When HfZn₂Ga₂ (No. 63) is calculated with r2SCAN, the shear modulus is 70.7 GPa, the modulus of elasticity in tension is 175 GPa, the Poisson ratio is 0.24, the mass density is 9.30 g/cm3, the B is 110 GPa and the universal anisotropy index A^U is 0.28.

We ran r2SCAN+U on MnO (P42/mnm) and found that its shear modulus is 20 GPa and its modulus of elasticity in tension is 57 GPa. In experiments on MnO (Fm-3m), the shear modulus is 67.6 GPa (350 K). In experiments on MnO (cubic, Fm-3m), the Young's modulus is 173 GPa (polycrystal, 293 K).

When PdSe (palladium(II) selenide) (No. 84) is calculated with r2SCAN, the shear modulus is 25 GPa and the modulus of elasticity in tension is 69 GPa.

When Hf₂RuAu₃ (No. 99) is calculated with r2SCAN, the shear modulus is 66.2 GPa, the modulus of elasticity in tension is 177 GPa, the Poisson ratio is 0.34, the mass density is 16.3 g/cm3, the B is 181 GPa and the universal anisotropy index A^U is 1.6.

We ran r2SCAN+U on SrVF₆ (No. 2) and found that its shear modulus is 22.5 GPa, its modulus of elasticity in tension is 58.7 GPa, its Poisson ratio is 0.30, its mass density is 4.19 g/cm3, its B is 49.5 GPa and its universal anisotropy index A^U is 1.1.

When YAgOTe (P4/nmm) is calculated with r2SCAN, the shear modulus is 37.5 GPa, the modulus of elasticity in tension is 96.7 GPa, the Poisson ratio is 0.29, the mass density is 6.92 g/cm3, the B is 76.0 GPa and the universal anisotropy index A^U is 0.39.

When La₃Zn₈Ga₃ (No. 12) is calculated with r2SCAN, the shear modulus is 39.7 GPa, the modulus of elasticity in tension is 101 GPa, the Poisson ratio is 0.27, the mass density is 6.96 g/cm3, the B is 71.2 GPa and the universal anisotropy index A^U is 1.3.

We ran r2SCAN on Zr₄N₃ (No. 12) and found that its shear modulus is 124 GPa, its modulus of elasticity in tension is 311 GPa, its Poisson ratio is 0.25, its mass density is 6.96 g/cm3, its B is 211 GPa and its universal anisotropy index A^U is 0.16.

When CaAg₂CuF₆ (No. 14) is calculated with r2SCAN, the shear modulus is 19.5 GPa, the modulus of elasticity in tension is 53.7 GPa, the Poisson ratio is 0.38, the mass density is 5.22 g/cm3, the B is 70.6 GPa and the universal anisotropy index A^U is 0.54.

We ran r2SCAN on Sr₂IrSn₈ (No. 123) and found that its shear modulus is 31.2 GPa, its modulus of elasticity in tension is 79.4 GPa, its Poisson ratio is 0.27, its mass density is 7.55 g/cm3, its B is 57.8 GPa and its universal anisotropy index A^U is 0.07.

We ran r2SCAN on MgHfPt₂Bi₂ (No. 122) and found that its shear modulus is 42.3 GPa, its modulus of elasticity in tension is 112 GPa, its Poisson ratio is 0.33, its mass density is 12.3 g/cm3, its B is 108 GPa and its universal anisotropy index A^U is 0.02.

When TiNb₄C₄ (No. 12) is calculated with r2SCAN, the shear modulus is 164 GPa and the modulus of elasticity in tension is 401 GPa.

When Sr₂Ag₃ZnGa₄ (No. 115) is calculated with r2SCAN, the shear modulus is 24.3 GPa, the modulus of elasticity in tension is 64.5 GPa, the Poisson ratio is 0.33, the mass density is 6.52 g/cm3, the B is 61.2 GPa and the universal anisotropy index A^U is 0.41.

When Ca₂IrAgN (No. 123) is calculated with r2SCAN, the shear modulus is 46.7 GPa, the modulus of elasticity in tension is 119 GPa, the Poisson ratio is 0.27, the mass density is 6.81 g/cm3, the B is 74.0 GPa and the universal anisotropy index A^U is 2.4.

We ran r2SCAN+rVV10 on cinnabar-type mercury telluride and found that its shear modulus is 14.0 GPa, its modulus of elasticity in tension is 35.8 GPa, its Poisson ratio is 0.28, its mass density is 8.84 g/cm3, its B is 26.3 GPa and its universal anisotropy index A^U is 2.1. Experimentally, HgTe (F-43m) has a shear modulus of 14.7 GPa, a Young's modulus of 39.4 GPa (290 K, Hill average from single-crystal stiffnesses), a Poisson's ratio of 0.344 (isotropic average of measured elastic constants) and a bulk modulus of 42.3 GPa. Experimentally, HgTe (cubic, F-43m) has a density of 8120 kg/m³, or 8.12 g/cm³.

We ran r2SCAN on Zr₄Co₃Ir (No. 47) and found that its shear modulus is 64.5 GPa, its modulus of elasticity in tension is 169 GPa, its Poisson ratio is 0.31, its mass density is 9.00 g/cm3, its B is 151 GPa and its universal anisotropy index A^U is 0.05.

When Ba₁₃Au₂ (No. 2) is calculated with r2SCAN, the shear modulus is 4.8 GPa, the modulus of elasticity in tension is 12.2 GPa, the Poisson ratio is 0.27, the mass density is 3.94 g/cm3, the B is 8.9 GPa and the universal anisotropy index A^U is 2.9.

When BaNiO₂ (No. 63) is calculated with r2SCAN+U+rVV10, the shear modulus is 35 GPa and the modulus of elasticity in tension is 94 GPa.

We ran r2SCAN+rVV10 on La₄SbTe₇ (No. 115) and found that its shear modulus is 31 GPa and its modulus of elasticity in tension is 79 GPa.

We ran r2SCAN on SrCo₃Si₂ (No. 191) and found that its shear modulus is 87.7 GPa, its modulus of elasticity in tension is 219 GPa, its Poisson ratio is 0.25, its mass density is 6.21 g/cm3, its B is 143 GPa and its universal anisotropy index A^U is 0.36.

We ran r2SCAN on Rb₂BaTa₂O₇ (No. 139) and found that its shear modulus is 52.4 GPa, its modulus of elasticity in tension is 133 GPa, its Poisson ratio is 0.27, its mass density is 7.03 g/cm3, its B is 87.4 GPa and its universal anisotropy index A^U is 2.7.

We ran r2SCAN on V₂WSi₆ (No. 21) and found that its shear modulus is 169 GPa, its modulus of elasticity in tension is 396 GPa, its Poisson ratio is 0.17, its mass density is 6.54 g/cm3, its B is 200 GPa and its universal anisotropy index A^U is 0.03.

We ran r2SCAN on BaIr₄In₆ (No. 121) and found that its shear modulus is 32.6 GPa, its modulus of elasticity in tension is 89.0 GPa, its Poisson ratio is 0.37, its mass density is 10.7 g/cm3, its B is 110 GPa and its universal anisotropy index A^U is 0.14.

We ran r2SCAN on Ti2BN (Pmma) and found that its shear modulus is 160 GPa and its modulus of elasticity in tension is 389 GPa.